r2SCAN+U+rVV10 gives Tl2FeBr2F2 in C2/m an energy of formation of -1.59 eV/atom. r2SCAN meta-GGA predicts that the Nb-Fe-Rh compound Nb3Fe8Rh in #156 has a states at the Fermi level per eV per atom of its element (Nb 4d) of 1.53, a states at the Fermi level per eV per atom of its element (Fe 3d) of 0.75 and a states at the Fermi level per eV per atom of its element (Rh 4d) of 0.76. r2SCAN+rVV10 gives Mn2PS6 in #162 (at 600 kelvin) a frequency below which heat is carried (50%) of 100 cm-1 and a frequency below which heat is carried (90%) of 209 cm-1. r2SCAN meta-GGA gives Bi2BrF5 in Immm an energy of formation of -2.28 eV/atom. r2SCAN meta-GGA predicts that barium gallium iridium oxide (Ba4GaIr2O10) in #36 has an energy above hull of 13 meV/atom, a cohesive energy of 5.30 eV/atom, a density of 7.67 g/cm³ and a formation energy with spin-orbit coupling of -2.153 eV/atom. r2SCAN with spin–orbit coupling predicts that LiNbO3-type PbZnO3 (remark: The undoped crystal's own electrons and holes change the coefficient by 10 μV/K or more up to 10¹⁹ per cm³ at 300 K, up to 10²⁰ at 600 K and up to 10²¹ at 900 K, and the second set's often at heavier doping and lower temperature too. Those values, of which some even have their sign reversed, hang on the gap, and on giving electrons and holes the same relaxation time. r2SCAN usually makes a gap too narrow. HSE06 gives these bands a gap of 1.19 eV) has a undoped Seebeck coefficient (a, 300 K) of -285 μV/K, a undoped Seebeck coefficient (a, 600 K) of -150 μV/K, a undoped Seebeck coefficient (a, 900 K) of -120 μV/K, a undoped Seebeck coefficient (c, 300 K) of -306 μV/K, a undoped Seebeck coefficient (c, 600 K) of -152 μV/K and a undoped Seebeck coefficient (c, 900 K) of -119 μV/K. r2SCAN50 predicts that BeCd4SeTe4 in #160 has a computed smallest direct gap of 3.758 eV. r2SCAN meta-GGA predicts that the (10-11) facet of lithium palladium arsenide (Li6Pd5As) in #189 has a work function of 3.28 eV. r2SCAN meta-GGA predicts that the Mn-Pd compound MnPd2 in #62 has a largest atomic moment of 4.16 μB, a magnetisation of 0.00 T, a size of the spin polarisation at Fermi level of 0.00 % and a lead of parallel spins over the best other order of -88 meV per magnetic atom. Experiment gives it an ordered moment of 4 μB (orthorhombic, powder, for Mn, sample with 32 at% Mn, neutron diffraction). r2SCAN meta-GGA gives LuMoO4Cl in #2 an electron density of states mass of 1.9 m_e, an effective density of conduction states at 300 K of 6.8e+19 per cm³, a distance to the next conduction band of 0.24 eV, a hole mass of 1.9 m_e, a hole density of states mass of 5.8 m_e and an effective density of valence states at 300 K of 3.5e+20 per cm³. r2SCAN meta-GGA gives 119Sn Mössbauer spectroscopy of Ba-Ir-Cu-Sn compound Ba2Ir3CuSn4 in #115 a mean isomer shift against CaSnO3 or SnO2 of 1.75 mm/s. r2SCAN with spin–orbit coupling gives Fe3AsN in #140 an orbital moments (spins along c, N) of 0.003 μB and an orbital moments (spins along a, N) of 0.002 μB. r2SCAN meta-GGA gives Ag3NbO4 in C2/c an energy of formation of -1.31 eV/atom. HSE06 with spin–orbit coupling predicts that n-type conduction in HP2-SiS2 has a Seebeck coefficient at 300 K (doping 1e+18 per cm³) of -538 μV/K, a Seebeck coefficient at 300 K (doping 1e+19 per cm³) of -340 μV/K, a Seebeck coefficient at 300 K (doping 1e+20 per cm³) of -150 μV/K and a Seebeck coefficient at 300 K (doping 1e+21 per cm³) of -27 μV/K. SevenNet-l3i5 (machine-learned potential) gives PbZnS2 in Pmn21 a lowest optical phonon at the zone centre (negative if imaginary) of 28.89 cm⁻¹. HSE06 hybrid DFT predicts that orthorhombic PdSi (ε_biax = -3% in the (001) plane, all other strains zero) has a density of states within about 0.2 eV of the Fermi level of 0.213 states/eV per atom, an energy relative to the unstrained cell of 32.44 meV/atom and a mean in-plane stress, positive in tension of -12.69 GPa. r2SCAN+rVV10 and r2SCAN predicts that DyAgTe2 in P-421m has a strongest Raman line of 130 cm-1, a strongest Raman line percent of area of 49, a strongest Raman line efficiency of 3000 ×10⁻⁹ per cm per sr, a total Raman efficiency of 6000 ×10⁻⁹ per cm per sr and a mean electronic permittivity of 9.95. r2SCAN+rVV10 predicts that Ag3NSeO3 in #161 has a volume of 14.5 Å³/atom. r2SCAN meta-GGA gives HgGa4As4S in R3m (at 300 K) a median free path (heat carriers) of 27 nm, a median speed (heat carriers) of 2.1 km/s and a median lifetime (heat carriers) of 14 ps. r2SCAN+rVV10 gives CuAu2InTe4 in I-42m a unscreened plasma energy of free electrons of 3.57 eV, a least unscreened plasma energy over polarisations of 3.39 eV, a lowest plasmon of 1.71 eV, a width of clear window above plasmon of 0.00 eV, a sunlight absorbed by an opaque piece of 58 % and a daylight through a 10 nm film of 63 %. r2SCAN shifted to the HSE06 gap predicts that thallium scandium indium fluoride (Tl2ScInF6) in #148 has a refractive index at long wavelengths of 1.89, an electronic permittivity of 3.56, a refractive index at 589 nm of 1.96, a birefringence at long wavelengths of 0.128, a birefringence at 589 nm of 0.177 and a Abbe number of 16. r2SCAN with HSE06 band edges gives a F dopant on an O site in BaGa2Si2O8 in #15 (Wyckoff position 8f (0.14, 0.05, 0.4), at the chemical potential limit most favorable to the defect) a formation energy with Fermi level in mid gap of 0.55 eV. r2SCAN meta-GGA predicts that the Ta-Nb-Pd compound Ta7Nb2Pd in #2 has a width of hyperbolic range of 0.00 eV and a mean interband ε2 from 800 to 2500 nm of 60. r2SCAN meta-GGA gives Sc3CoZn in Fmmm a shear modulus of 24.5 GPa, a Young's modulus of 66.4 GPa, a Poisson ratio of 0.35, a density of 4.65 g/cm³, a hydrostatic bulk modulus of 75.0 GPa and a universal anisotropy index of 4.4. GGA-PBEsol gives Ba2Lu2Ag2SeS5 in #8 a lowest optical phonon at the zone centre (negative if imaginary) of 17.17 cm⁻¹. r2SCAN meta-GGA predicts that Ti3Si in P42/n (at 300 K) has a frequency below which heat is carried in 100 nm grains (50%) of 89 cm-1 and a frequency below which heat is carried in 100 nm grains (90%) of 182 cm-1. r2SCAN meta-GGA predicts that lithium nickel silicide (LiNi6Si4) in #187 has a density of 6.00 g/cm³, an energy above competing phases of 8 meV/atom, a cohesive energy of 4.87 eV/atom and a states at Fermi level of 0.30 per eV per atom. GGA-PBEsol gives HgSbTe2 in #38 a volume of 28.8 Å³/atom. r2SCAN meta-GGA gives the Nb-Cr-Al compound Nb3Cr8Al in #156 a volume of 13.5 Å³/atom. r2SCAN+rVV10 gives strontium gallium oxide (Sr2Ga2O5) in #61 a shear modulus of 44 GPa and a Young's modulus of 114 GPa. r2SCAN meta-GGA gives Bi2CdO2Se2 in #137 an energy above hull of 20 meV/atom, a cohesive energy of 3.29 eV/atom, a density of 8.18 g/cm³ and a formation energy with spin-orbit coupling of -0.819 eV/atom. r2SCAN+U predicts that LTT Nd2NiO4 has a volume of 13.2 Å³/atom. Experimentally, it has a volume of 12.93 Å³/atom (diffraction).